Computed values

- Lu2WOs5Si2 (P4/mbm): GGA-PBE magnetic moment 0.0 μ_B/atom
- YBeBr (P-3m1): GGA-PBE magnetic moment 0.0 μ_B/atom
- Ir3S8 (R-3): r²SCAN magnetic moment 0.0 μ_B/atom
- KEuW2O6 (Fm-3m): r²SCAN magnetic moment 0.7 μ_B/atom
- NiRuF6 (R-3): r²SCAN+rVV10 magnetic moment 0.0 μ_B/atom
- Cs2Pt (P63/mmc): r²SCAN+rVV10 magnetic moment 0.0 μ_B/atom
- Cs2SiAsP (P-1): r²SCAN+rVV10 magnetic moment 0.0 μ_B/atom
- YRh2Sn (Fm-3m): GGA-PBE magnetic moment 0.0 μ_B/atom
- SrNiCo2O6 (C2/m): r²SCAN+U magnetic moment 0.0 μ_B/atom
- Rb2CdTiSe4 (Fddd): r²SCAN magnetic moment 0.0 μ_B/atom
- Sc2TcCu (Fm-3m): r²SCAN magnetic moment 0.0 μ_B/atom
- Mn2VAl (Fm-3m): r²SCAN magnetic moment 1.0 μ_B/atom [experiment: saturation moment per atom = 0.475 μB (4.2 K, magnetisation)]
- CsReF5 (C2/m): r²SCAN magnetic moment 0.0 μ_B/atom
- BaCaTe2 (R-3m): GGA-PBE magnetic moment 0.0 μ_B/atom
- KBaFeO2 (P4/nmm): r²SCAN (remark: the magnetic order is undecided) magnetic moment 0.6 μ_B/atom
- CaLaV2O6 (R32): r²SCAN (remark: the magnetic order is undecided) magnetic moment 0.0 μ_B/atom